CuPO2F2 (space group Cmcm) | r²SCAN+rVV10 | ΔE vs. competing phases: 55 meV per atom
YHTe (space group P-6m2) | G₀W₀@r²SCAN | lowest direct QP gap from one-shot GW starting from r2SCAN: 2.62 eV | energy difference between the lowest direct and fundamental quasiparticle gaps (G₀W₀, r²SCAN starting point): 0.04 eV
K3As7 (space group R3m) | DFT-PBE | crystallographic density D_x: 2.96 g cm⁻³ | cohesive energy: 2.67 eV per atom
CuSb2Te2I (space group P-3m1) | DFT-r2SCAN | volume per atom: 31.4 A^3/atom
barium nitride BaN2 (space group Immm) | DFT-r2SCAN | crystallographic density D_x: 4.54 g cm⁻³ | ΔE vs. competing phases: 128 meV per atom | cohesive energy: 4.41 eV per atom
Cd2SBr2 (space group R-3m) | HSE06+D3 | heat of formation: -0.87 eV per atom
barium magnesium antimonide BaMg2Sb2 (space group C2/m) | PET-OMAD-S (machine-learned potential) | shear modulus (VRH average): 23.75 GPa | Young's modulus (Voigt–Reuss–Hill average): 58.72 GPa | ν_H: 0.236 | longitudinal sound speed in the polycrystalline material: 3.903 km/s | speed of sound (shear waves, polycrystal): 2.294 km/s | θ_D^el: 239.4 K
lithium niobium telluride LiNbTe2 (space group P63/mmc) | PET-MAD, quasi-harmonic to first order (on a structure that the potential relaxed and DFT didn't) | mean linear thermal expansivity at 300 K calculated with a machine-learned force field (MLFF): 15.1 ×10⁻⁶ K⁻¹ | average Grüneisen parameter at 300 K from a machine-learning potential: 1.32 | α_a(300 K) from a machine-learned interatomic potential: 7.9 ×10⁻⁶ K⁻¹ | linear thermal expansion coefficient along the b axis at 300 K from a machine-learned potential: 7.9 ×10⁻⁶ K⁻¹ | thermal expansion coefficient along the c axis at 300 K from a machine-learned potential: 29.6 ×10⁻⁶ K⁻¹
Si2H (space group R-3m) | HSE06+D3 | calculated smallest direct band-gap energy E_g,dir: 2.66 eV | crystallographic density D_x: 1.91 g cm⁻³ | ΔE vs. competing phases: 60 meV per atom
Ga2SeS (space group P-3m1), two-dimensional crystal, 3 layers | PBEsol+D3(BJ) | energy of cleavage: 0.47 J/m^2
Lu-Pb compound LuPb2 (space group I4/mmm), no spin | DFT-r2SCAN | crystallographic density D_x: 11.68 g cm⁻³ | cohesive energy: 3.51 eV per atom | density of states at the Fermi level: 0.86 per eV per atom
titanium aluminum nitride TiAlN2 (space group P4/mmm) | DFT (LDA) | heat of formation: -1.74 eV per atom
Mg-Pd-In compound MgPd2In (space group Fm-3m) | DFT-r2SCAN | Pd d-band mismatch vs. Cu (occupied states): 0.20 eV
barium oxide BaO (space group P63/mmc) | DFT-r2SCAN (remark: without LO-TO splitting) | maximum zone-center phonon frequency (no LO-TO splitting): 421 cm^-1 [expt.: BaO (Fm-3m): highest zone-centre phonon = 146 cm⁻¹ (infrared TO mode)]
wurtzite AlSb | DFT-PBE (remark: doubtful) | static k value: 13.1 [expt.: AlSb (F-43m): static permittivity = 11 (300 K)]
Ruddlesden–Popper Sn2Ba3O7 | DFT (LDA) (remark: doubtful) | hole conductivity effective mass (directional harmonic mean): 1.317 m₀
BiI2Br (space group Pnma) | r²SCAN+D3 | CBM effective mass: 0.71 m₀
V-Ni-Ir compound VNi2Ir (space group Pmmn) | DFT-r2SCAN | net magnetization: 0.02 μ_B/atom
CsMg2InF6 (space group Fm-3m) | DFT-HSE06 | calculated band gap E_g: 5.04 eV
lanthanum copper silicide LaCuSi (space group P63/mmc) | DFT-r2SCAN | crystallographic density D_x: 5.93 g cm⁻³ | cohesive energy: 4.83 eV per atom | density of states at the Fermi level: 0.29 per eV per atom
hafnium manganese arsenide HfMnAs2 (space group P3m1) | DFT-r2SCAN | crystallographic density D_x: 7.22 g cm⁻³ | ΔE vs. competing phases: 145 meV per atom | cohesive energy: 4.52 eV per atom | density of states at the Fermi level: 0.04 per eV per atom
ZrLuO3F (space group P21) | DFT-r2SCAN | optical permittivity ε_opt: 4.04 | wavenumber of the lowest optical phonon at the Γ point: 94 cm^-1 | ω_max(Γ) with LO–TO splitting: 741 cm^-1 | mean infrared-active phonon frequency: 233 cm^-1
Sc-Al-Ga compound Sc2AlGa3 (space group R-3m) | DFT-PBE | density of states within about 0.4 eV of the Fermi energy: 0.483 states/eV per atom
PdIBr (space group I41) | r²SCAN+rVV10 | crystallographic density D_x: 5.84 g cm⁻³ | ΔE vs. competing phases: 93 meV per atom | cohesive energy: 2.71 eV per atom
TlBCl4 (space group I41/a) | DFT-r2SCAN | crystallographic density D_x: 3.72 g cm⁻³ | ΔE vs. competing phases: 38 meV per atom | cohesive energy: 3.38 eV per atom
lithium silver oxide LiAgO2 (space group I4122) | DFT-r2SCAN | crystallographic density D_x: 5.26 g cm⁻³ | ΔE vs. competing phases: 35 meV per atom | cohesive energy: 3.40 eV per atom
Ca2Sb (space group I4/mmm) | optB86b-vdW | crystallographic density D_x: 3.63 g cm⁻³ | ΔE vs. competing phases: -14 meV per atom | density of states at the Fermi level: 0.22 per eV per atom [expt.: Ca2Sb (I4mm): density = 3.65 g/cm³ (single crystal)]
potassium hafnium sulfide K4HfS4 (space group P-43m) | HSEsol | volume per atom: 31.8 A^3/atom
tungsten molybdenum selenide WMoSe4 (space group C2/m), two-dimensional crystal, 2 layers | PBE+D3(BJ) | energy of cleavage: 0.59 J/m^2
mercury vanadium oxide HgV2O6 (space group C2/m) | r²SCAN+rVV10 | heat of formation: -2.10 eV per atom
yttrium bromide YBr3 (space group Cmcm) | HSE06+D3 | calculated smallest direct band-gap energy E_g,dir: 3.90 eV | crystallographic density D_x: 4.99 g cm⁻³ | ΔE vs. competing phases: -248 meV per atom [expt.: YBr3 (FeCl3 type, R-3): density = 3.95 g/cm³]
L10 ZnPt(110) slab (space group P4/mmm), 12.2 Å film | DFT (LDA) | calculated band gap E_g: 0.00 eV